First-principles data

According to r2SCAN, cubic BiPtSe (space group P2₁3) has a phonon entropy Sph(50 K) of 20.4 J/(mol K), a phonon entropy Sph(100 K) of 53.7 J/(mol K), a phonon entropy Sph(200 K) of 99.3 J/(mol K), a phonon entropy Sph(298 K) of 127.8 J/(mol K), a phonon entropy Sph(600 K) of 179.4 J/(mol K) and a phonon entropy Sph(1000 K) of 217.5 J/(mol K).
At the r2SCAN level, orthorhombic sodium molybdate (Na₂MoO₄) (space group Fddd) shows a phonon entropy Sph(50 K) of 22.4 J/(mol K), a phonon entropy Sph(100 K) of 63.0 J/(mol K), a phonon entropy Sph(200 K) of 133.0 J/(mol K), a phonon entropy Sph(298 K) of 184.1 J/(mol K), a phonon entropy Sph(600 K) of 289.1 J/(mol K) and a phonon entropy Sph(1000 K) of 373.8 J/(mol K). Experiment gives Na2MoO4 (Fd-3m) a standard entropy of 159.7 J/(mol K) (298.15 K, evaluated compilation).
At the r2SCAN level, tetragonal Mn₅SiB₂ (space group I4/mcm) shows a phonon entropy Sph(50 K) of 4.0 J/(mol K), a phonon entropy Sph(100 K) of 26.4 J/(mol K), a phonon entropy Sph(200 K) of 91.2 J/(mol K), a phonon entropy Sph(298 K) of 148.8 J/(mol K), a phonon entropy Sph(600 K) of 271.2 J/(mol K) and a phonon entropy Sph(1000 K) of 369.6 J/(mol K).
According to r2SCAN, TaPd (space group P4/nmm) has a phonon entropy Sph(50 K) of 7.4 J/(mol K), a phonon entropy Sph(100 K) of 26.2 J/(mol K), a phonon entropy Sph(200 K) of 55.0 J/(mol K), a phonon entropy Sph(298 K) of 73.8 J/(mol K), a phonon entropy Sph(600 K) of 108.0 J/(mol K) and a phonon entropy Sph(1000 K) of 133.4 J/(mol K).
According to r2SCAN, orthorhombic ordered Mg₀.₂₅Zn₀.₇₅O (space group Pmn2₁) has a phonon entropy Sph(50 K) of 2.8 J/(mol K), a phonon entropy Sph(100 K) of 10.4 J/(mol K), a phonon entropy Sph(200 K) of 26.4 J/(mol K), a phonon entropy Sph(298 K) of 40.4 J/(mol K), a phonon entropy Sph(600 K) of 70.8 J/(mol K) and a phonon entropy Sph(1000 K) of 95.2 J/(mol K).
At the r2SCAN+rVV10 level, elpasolite Cs₂NaErCl₆ shows a phonon entropy Sph(50 K) of 89 J/(mol K), a phonon entropy Sph(100 K) of 197 J/(mol K), a phonon entropy Sph(200 K) of 343 J/(mol K), a phonon entropy Sph(298 K) of 437 J/(mol K), a phonon entropy Sph(600 K) of 607 J/(mol K) and a phonon entropy Sph(1000 K) of 734 J/(mol K).
According to r2SCAN+U, triclinic barium nickel pyrophosphate (BaNiP₂O₇) (space group P1̄) has a phonon entropy Sph(50 K) of 16 J/(mol K), a phonon entropy Sph(100 K) of 56 J/(mol K), a phonon entropy Sph(200 K) of 134 J/(mol K), a phonon entropy Sph(298 K) of 200 J/(mol K), a phonon entropy Sph(600 K) of 349 J/(mol K) and a phonon entropy Sph(1000 K) of 476 J/(mol K).
According to r2SCAN, ScZr3F15 (space group R-3c) has a phonon entropy Sph(50 K) of 23 J/(mol K), a phonon entropy Sph(100 K) of 93 J/(mol K), a phonon entropy Sph(200 K) of 264 J/(mol K), a phonon entropy Sph(298 K) of 407 J/(mol K), a phonon entropy Sph(600 K) of 705 J/(mol K) and a phonon entropy Sph(1000 K) of 939 J/(mol K).
At the r2SCAN+rVV10 level, rhombohedral In₃Te₄ (space group R3̄m) shows a phonon entropy Sph(50 K) of 71.4 J/(mol K), a phonon entropy Sph(100 K) of 159.6 J/(mol K), a phonon entropy Sph(200 K) of 270.2 J/(mol K), a phonon entropy Sph(298 K) of 337.4 J/(mol K), a phonon entropy Sph(600 K) of 458.5 J/(mol K) and a phonon entropy Sph(1000 K) of 547.4 J/(mol K).
At the r2SCAN level, orthorhombic BaLu₂O₄ (space group Pnma) shows a phonon entropy Sph(50 K) of 15.4 J/(mol K), a phonon entropy Sph(100 K) of 51.8 J/(mol K), a phonon entropy Sph(200 K) of 121.1 J/(mol K), a phonon entropy Sph(298 K) of 175.7 J/(mol K), a phonon entropy Sph(600 K) of 287.0 J/(mol K) and a phonon entropy Sph(1000 K) of 373.8 J/(mol K).
At the r2SCAN+rVV10 level, rhombohedral magnesium thiogallate (MgGa₂S₄) (space group R3̄m) shows a phonon entropy Sph(50 K) of 15.4 J/(mol K), a phonon entropy Sph(100 K) of 53.2 J/(mol K), a phonon entropy Sph(200 K) of 128.8 J/(mol K), a phonon entropy Sph(298 K) of 186.9 J/(mol K), a phonon entropy Sph(600 K) of 301.0 J/(mol K) and a phonon entropy Sph(1000 K) of 388.5 J/(mol K).
According to r2SCAN, SrCa2S3 (space group Immm) has a phonon entropy Sph(50 K) of 11.4 J/(mol K), a phonon entropy Sph(100 K) of 51.0 J/(mol K), a phonon entropy Sph(200 K) of 127.2 J/(mol K), a phonon entropy Sph(298 K) of 180.6 J/(mol K), a phonon entropy Sph(600 K) of 281.4 J/(mol K) and a phonon entropy Sph(1000 K) of 357.0 J/(mol K).